## trigonal Ca2Bi2Se5 in P-3m1
r²SCAN+rVV10 results
isochoric heat capacity (50 K): 94.5 J/(mol K)
isochoric heat capacity (100 K): 169.2 J/(mol K)
isochoric heat capacity (200 K): 207.9 J/(mol K)
isochoric heat capacity (298 K): 216.9 J/(mol K)
isochoric heat capacity (600 K): 222.3 J/(mol K)
isochoric heat capacity (1000 K): 224.1 J/(mol K)

## tetragonal Mg2VO4 in I41/amd
r²SCAN+U results
isochoric heat capacity (50 K): 7.0 J/(mol K)
isochoric heat capacity (100 K): 35.7 J/(mol K)
isochoric heat capacity (200 K): 95.2 J/(mol K)
isochoric heat capacity (298 K): 127.4 J/(mol K)
isochoric heat capacity (600 K): 160.3 J/(mol K)
isochoric heat capacity (1000 K): 169.4 J/(mol K)

## Ca2Al2O5 in Fmmm
DFT (r2SCAN) results
isochoric heat capacity (50 K): 13.5 J/(mol K)
isochoric heat capacity (100 K): 53.1 J/(mol K)
isochoric heat capacity (200 K): 123.3 J/(mol K)
isochoric heat capacity (298 K): 162.9 J/(mol K)
isochoric heat capacity (600 K): 205.2 J/(mol K)
isochoric heat capacity (1000 K): 216.9 J/(mol K)

## tetragonal Cs3MnBr5 in I4/mcm
r²SCAN+U+rVV10 results
isochoric heat capacity (50 K): 152.1 J/(mol K)
isochoric heat capacity (100 K): 194.4 J/(mol K)
isochoric heat capacity (200 K): 215.1 J/(mol K)
isochoric heat capacity (298 K): 220.5 J/(mol K)
isochoric heat capacity (600 K): 223.2 J/(mol K)
isochoric heat capacity (1000 K): 224.1 J/(mol K)

## monoclinic ordered Mg0.5Hg0.5O in C2/c
DFT (r2SCAN) results
isochoric heat capacity (50 K): 8.6 J/(mol K)
isochoric heat capacity (100 K): 18.6 J/(mol K)
isochoric heat capacity (200 K): 33.4 J/(mol K)
isochoric heat capacity (298 K): 40.4 J/(mol K)
isochoric heat capacity (600 K): 47.0 J/(mol K)
isochoric heat capacity (1000 K): 48.8 J/(mol K)

## trigonal Sr5Nb4O15 in P-3c1
DFT (r2SCAN) results
isochoric heat capacity (50 K): 91 J/(mol K)
isochoric heat capacity (100 K): 228 J/(mol K)
isochoric heat capacity (200 K): 396 J/(mol K)
isochoric heat capacity (298 K): 478 J/(mol K)
isochoric heat capacity (600 K): 559 J/(mol K)
isochoric heat capacity (1000 K): 583 J/(mol K)
experiment: heat capacity 478.6 J/(mol K) (298 K, calorimetry)

## ScNi4Au in F-43m
DFT (r2SCAN) results
isochoric heat capacity (50 K): 37.2 J/(mol K)
isochoric heat capacity (100 K): 89.4 J/(mol K)
isochoric heat capacity (200 K): 129.0 J/(mol K)
isochoric heat capacity (298 K): 139.8 J/(mol K)
isochoric heat capacity (600 K): 147.0 J/(mol K)
isochoric heat capacity (1000 K): 148.8 J/(mol K)

## orthorhombic YRhO3 in Pnma
DFT (r2SCAN) results
isochoric heat capacity (50 K): 12.5 J/(mol K)
isochoric heat capacity (100 K): 38.5 J/(mol K)
isochoric heat capacity (200 K): 76.0 J/(mol K)
isochoric heat capacity (298 K): 96.0 J/(mol K)
isochoric heat capacity (600 K): 116.0 J/(mol K)
isochoric heat capacity (1000 K): 121.5 J/(mol K)